1. orthorhombic Bi4O4Se3 (Amm2), (213)-oriented surface: r²SCAN+rVV10 surface energy 0.58 J/m²
2. monoclinic Zn2AsPO7 (Cm), (010)-oriented surface, Zn-terminated, with O beneath: DFT (r2SCAN) mean in-plane tensile surface stress -2.7 N/m
3. S phase (MgCuAl2): DFT (r2SCAN) imaginary part of the interband dielectric function at 3 eV 20, imaginary part of the interband dielectric function at 5 eV 3.2
4. Rh2PtIn (I4/mmm): DFT (r2SCAN) rhodium site moment 0.32 μ_B, platinum site moment 0.25 μ_B
5. defect chalcopyrite cadmium indium telluride, mobile electrons: r²SCAN with spin–orbit coupling thermoelectric power (TEP) at 300 K with doping of 1e+18 per cubic centimetre -239 uV/K, thermoelectric power (TEP) at 300 K with doping of 1e+19 per cubic centimetre -88 uV/K, thermoelectric power (TEP) at 300 K with doping of 1e+20 per cubic centimetre -62 uV/K
6. monoclinic BaCoSO (P21/m): OFR2 computed band gap 0.95 eV; vs experiment: BaCoSO (Cmcm): band gap 1.3 eV (single crystal, 295 K, optical conductivity from reflectance)
7. rhombohedral Ag3AsSe3 (R3c), (11-20)-oriented surface, Se-terminated, with a half layer of As and Ag beneath: DFT (r2SCAN) surface energy 0.29 J/m²
8. tapiolite iron(II) tantalate: DFT (r2SCAN) total magnetic moment per atom 0.00 μ_B/atom
9. cubic Ca6PdO8 (Fm-3m), at 300 K: DFT (r2SCAN) median phonon mean free path for heat conduction 66 nm, median group velocity vg of the heat carriers 3.9 km s⁻¹, median phonon lifetime (heat-carrying modes) 16 ps
10. cubic hafnium(IV) nitride (I-43d), Hf_i defect, in equilibrium with the phases into which the crystal would decompose: r²SCAN with HSE06 band edges (remark: further charges may be stable) formation energy with the Fermi level at midgap 14.32 eV
11. orthorhombic hafnium nitride bromide (Pmmn): r²SCAN+rVV10 E_exf per unit area 14.6 meV Å⁻², E_exf per atom 35 meV per atom, ionisation energy of the monolayer 6.39 eV, electron affinity of the monolayer 3.86 eV
12. tetragonal beryllium telluride (P42/mnm): DFT (r2SCAN) volume per atom 23.8 Å3/atom
13. BaAg6Sb2 (P4/mmm): DFT (r2SCAN) unscreened Drude plasma energy 4.29 eV, energy of the lowest-lying plasmon 9.38 eV, negative of the ratio of the real to the imaginary part of the permittivity at 633 nm 0.08, solar absorptance αs (opaque) 47 %, spectral extent of optical hyperbolicity 0.12 eV
14. triclinic Y6PdBr10 (P-1), at 600 K: r²SCAN+rVV10 median phonon mean free path for heat conduction 13 nm, median group velocity vg of the heat carriers 1.6 km s⁻¹, median phonon lifetime (heat-carrying modes) 7.1 ps
15. triclinic C6H10N3O6PZn (P-1): r²SCAN+rVV10 electron density-of-states effective mass 7.3 m_0, effective density of states for electrons at T = 300 K 4.9e+20 cm⁻³, energy separation to the next conduction band 0.00 eV, effective hole mass 22 m_0, hole DOS effective mass 14 m_0, effective density of states at the valence band edge at 300 K 1.3e+21 cm⁻³
16. triclinic C20H13BrO2S (P-1): r²SCAN+rVV10 EFG tensor eigenvalue Vzz for S -19.6 ×10²¹ V/m², ηQ(S) 0.19, magnitude of e²qQ/h at the S site 32.8 MHz, highest-frequency S NQR line 16.5 MHz, EFG tensor eigenvalue Vzz for Br 73.6 ×10²¹ V/m², ηQ(Br) 0.06
17. orthorhombic MgRuIn (Pmmm): DFT (r2SCAN) lowest zone-center optical phonon frequency (negative if imaginary) 126.0 cm^-1
18. Lu2GeO5 (P21/c): DFT (r2SCAN) formation energy per atom -3.14 eV per atom
19. hexagonal scandium monoselenide (P63/mmc): DFT (r2SCAN) imaginary part of the interband dielectric function at 3 eV 4.2, imaginary part of the interband dielectric function at 5 eV 10
20. rhombohedral MgMoCl6 (R-3): DFT (PBEsol) electronic density of states near the Fermi level (within about 0.2 eV) 0.555 states/eV per atom, degree of spin polarisation around EF 100 %, polycrystalline shear modulus in the Voigt-Reuss-Hill approximation 20.11 GPa, polycrystalline Young's modulus (Hill) 48.74 GPa, C11 48.71 GPa, C12 9.43 GPa
21. orthorhombic barium metatantalate (Pbam), valence-band holes: r²SCAN with spin–orbit coupling thermoelectric power (TEP) at 300 K with doping of 1e+18 per cubic centimetre 652 uV/K, thermoelectric power (TEP) at 300 K with doping of 1e+19 per cubic centimetre 455 uV/K, thermoelectric power (TEP) at 300 K with doping of 1e+20 per cubic centimetre 267 uV/K, thermoelectric power (TEP) at 300 K with doping of 1e+21 per cubic centimetre 111 uV/K
22. orthorhombic AuBPAs (Pmm2): PET-OMat-S (machine-learned potential) lowest zone-center optical phonon frequency (negative if imaginary) 102.0 cm^-1
23. orthorhombic Y2Co2Se5 (Immm): r²SCAN+rVV10 theoretical density 5.45 g/cm³, energy above the convex hull of competing phases 100 meV per atom, cohesive energy (E_coh) 4.83 eV per atom, density of states at the Fermi level 0.06 per eV per atom
24. orthorhombic CsLaCdTe3 (Cmcm): r²SCAN with spin–orbit coupling undoped Seebeck coefficient α at 900 K (scattering rate ∝ DOS) -190 uV/K
25. NiIn6 (P4/mmm): DFT (r2SCAN) Fermi-level DOS projected onto Ni 3d orbitals (per eV per Ni atom) 0.57, Fermi-level DOS projected onto In 5s orbitals (per eV per In atom) 0.12, Fermi-level DOS projected onto In 5p orbitals (per eV per In atom) 0.33
26. rhombohedral LuCuO2 (R-3m), valence-band holes: r²SCAN with spin–orbit coupling thermoelectric power (TEP) at 300 K with doping of 1e+18 per cubic centimetre 793 uV/K, thermoelectric power (TEP) at 300 K with doping of 1e+19 per cubic centimetre 594 uV/K, thermoelectric power (TEP) at 300 K with doping of 1e+20 per cubic centimetre 396 uV/K, thermoelectric power (TEP) at 300 K with doping of 1e+21 per cubic centimetre 199 uV/K
27. orthorhombic EuTiN2 (Pmmn): DFT (r2SCAN) solar absorptance αs (opaque) 72 %, visible transmittance T_vis at a film thickness of 10 nm 63 %, spectral extent of optical hyperbolicity 0.00 eV, mean interband ε″ (800–2500 nm) 9.4
28. monoclinic In3AsS3 (Cm), valence-band holes: HSE06 with spin–orbit coupling maximum power factor divided by relaxation time at 300 K 14 ×10¹⁰ W/(m K² s), maximum power factor divided by relaxation time at 600 K 25 ×10¹⁰ W/(m K² s), maximum power factor divided by relaxation time at 900 K 31 ×10¹⁰ W/(m K² s)
29. Ge4SeS3 (P-1), In on Ge's site: r²SCAN+rVV10, against HSE06's band edges acceptor ionisation energy (EA − EV) 0.63 eV, deepest defect level measured from the nearest band edge 0.63 eV
30. In2GaAlN4 (I-4): SCAN volume per atom 13.0 Å3/atom
31. Ba5Ca (C2/m): DFT (r2SCAN) modulus of rigidity (G) 5.4 GPa, Young's modulus 13.5 GPa, lateral contraction ratio ν 0.26, theoretical density 3.18 g/cm³, K 9.2 GPa, elastic anisotropy (universal index) 2.8
32. monoclinic SnSe5 (C2/m), (40-1)-oriented surface, Se-terminated, with Se, Sn and Se beneath, from the bulk band edges: hybrid DFT (HSE06) surface electron affinity χ 5.53 eV